First-principles data

Ga$_2$InY$_2$ (P4/mbm), element: H by r2SCAN -> mean binding energy of hydrogen in the interstices 0.16 eV atom⁻¹, volume expansion upon H insertion 0.7 %, number of H atoms inserted per formula unit 0.5, E$_{hull}$ of the H-filled phase (that phase excluded from the hull) 34 meV atom⁻¹, unsigned volume change on hydrogen uptake, per atom taken up 1.5 Å³
HfS2, sheet, +3% uniaxial strain in its plane, at right angles to a shortest lattice vector, other dimensions held by PBE -> calculated electronic band gap 1.5 eV
CuLi$_2$Sb (F-43m) by HSE06 with spin-orbit coupling -> HSE06 band-gap energy (SOC included) 0.75 eV, split-off energy Δ$_0$ at the valence-band maximum in HSE06 0.616 eV, HSE06 spin splitting at the valence band maximum 0.000 meV, spin splitting at the bottom of the conduction band with the HSE06 hybrid functional 0.000 meV, HSE06 conduction-band-edge Rashba constant 0.03 eV Å, HSE06 VBM valley splitting 0.000 meV
MgPPt (F-43m) by r2SCAN -> volume 17 Å³/atom
rhombohedral Cr$_2$Se$_3$ by r2SCAN -> net spin moment 1.2 μB per atom
CHfNTi (P4/mmm) by PBEsol -> (ρλ)_avg over directions 10.13 10⁻¹⁶ Ω m², product of resistivity and electron mean free path in the ab plane 10.46 10⁻¹⁶ Ω m², ρλ along the c-axis 9.531 10⁻¹⁶ Ω m², ν (Hill average) 0.205, speed of sound (longitudinal, polycrystalline) 7.439 km s⁻¹, isotropic aggregate V$_S$ 4.530 km s⁻¹; vs lab value: CHfNTi (alloy, Fm-3m): Poisson's ratio = 0.21 (sound velocity)
AgCuS (Cmcm) by r2SCAN, averaged at 300 K -> avg. m$_h$* 0.52 m_0
BaSeF (P21/c) by r2SCAN+rVV10 -> D$_{calc}$ 4.93 g cm⁻³, decomposition energy (negative if stable) 100 meV atom⁻¹, energy of cohesion 4.78 eV atom⁻¹
CuLaO$_4$Pd (C2/c) by PBE -> enthalpy of formation -1.6 eV atom⁻¹
CaClFeO$_2$ (C2/m) by PBE -> D$_{calc}$ 3.28 g cm⁻³, decomposition energy (negative if stable) -14 meV atom⁻¹, energy of cohesion 4.90 eV atom⁻¹
rock-salt PbSe (Fm-3m), +3.6% uniaxial strain along [001], other dimensions held by GW (G0W0 from PBEsol) -> calculated E$_g$^dir 0.677 eV; vs lab value: unstrained PbSe (rocksalt, Fm-3m): smallest direct gap = 0.29 eV (300 K)
ordered K$_{0.5}$Li$_{0.5}$BeF$_3$ (I4) by r2SCAN+rVV10 -> lowest Γ-point optical vibrational wavenumber 39 cm-1, highest phonon frequency at Γ with the non-analytical term correction 990 cm-1
CaMg2Bi2 (P-3m1), +3% uniaxial strain along [0001] by r2SCAN -> lowest optical-branch frequency at the BZ center (negative for an imaginary mode) 56.90 cm-1
AgCuGa (P3m1) by r2SCAN -> elastic modulus C$_{13}$ 73.74 GPa, elastic modulus C$_{33}$ 178.2 GPa, elastic modulus C$_{44}$ 22.16 GPa, ħω_p (directional average) 8.640 eV, ħω_p,ab 8.793 eV, c-axis unscreened plasma energy 8.325 eV
Bi$_2$ILuO$_4$ (P4/mmm) by PBEsol -> elastic modulus C$_{33}$ 87.53 GPa, elastic modulus C$_{44}$ 31.70 GPa, ν (Hill average) 0.260, speed of sound (longitudinal, polycrystalline) 3.824 km s⁻¹, isotropic aggregate V$_S$ 2.178 km s⁻¹, Debye temperature from elastic constants 276.4 K
Pr4MgMn3O12 (P-1) by r2SCAN (remark: 4f moments left out) -> largest site-resolved magnetic moment 3.38 Bohr magnetons, magnetization 0.55 T, unsigned degree of spin polarisation at E$_F$ 100 %, E(lowest non-FM order) − E(FM) 18 meV per magnetic atom